DFT results

CuAl$_3$As$_2$Se$_2$ (P-4m2) by DFT (r2SCAN) => highest mode slope 5.1 cm-1/GPa, highest mode Gruneisen parameter 0.94, least Gruneisen parameter of modes from 50 cm-1 -1.0, bulk modulus 74 GPa
monoclinic HfO2 (P21/c), Mg on Hf's site next to interstitial F by hybrid DFT (HSE06) (remark: Mg_Hf–F_i(-1) can rearrange into a lower defect; Mg_Hf–F_i can rearrange into a lower defect; the host may rearrange around Mg_Hf(+2); F_i(+1) can rearrange into a lower defect; F_i can rearrange into a lower defect) => binding energy (positive if they attract) (Fermi level at the host's own trapped hole's level) -0.51 eV
Cu$_2$SiSe$_3$ (Cmc2$_1$) by DFT (r2SCAN) => strongest infrared line 426 cm-1, strongest infrared line's intensity 359 km/mol, total infrared intensity 1206 km/mol, highest polar longitudinal frequency 444 cm-1
IrGe (Pnma) by DFT (r2SCAN) => density 14.02 g/cm³, mean distance to the nearest neighbour 2.482 Å, lattice constant a 5.571 Å, lattice constant b 3.585 Å, lattice constant c 6.281 Å, mean distance from the Ge site to its 8 nearest neighbours 2.646 Å [expt.: a = 5.605, b = 3.484, c = 6.296 Å (orthorhombic MnP-type, Pnma setting, single crystal X-ray diffraction, on the paper's own axes)]
CdAt$_2$ (P-3m1) by r2SCAN shifted to the HSE06 gap with spin–orbit coupling => refractive index at long wavelengths 2.63, electronic permittivity 6.90, refractive index at 589 nm 3.03, birefringence at long wavelengths 0.046, birefringence at 589 nm 0.011, onset of direct absorption at 1 per μm 1.59 eV
Cs2S2 (Immm), electrons by r2SCAN with spin–orbit coupling => Seebeck coefficient at 900 K (doping 1e+18 per cm³) -657 μV/K, Seebeck coefficient at 900 K (doping 1e+19 per cm³) -459 μV/K, Seebeck coefficient at 900 K (doping 1e+20 per cm³) -265 μV/K, Seebeck coefficient at 900 K (doping 1e+21 per cm³) -102 μV/K
trigonal SnSe$_2$(0001) with a rhombohedral KErS$_2$(0001) overlayer by r2SCAN+rVV10 with HSE06 band edges (remark: 4f levels left out) => valence offset (film less substrate) 0.709 eV, conduction offset (film less substrate) 2.64 eV
ZnTiN$_2$ (I-42d) by r2SCAN shifted to the HSE06 gap => refractive index at 589 nm (across c) 2.72, refractive index at 589 nm (along c) 2.80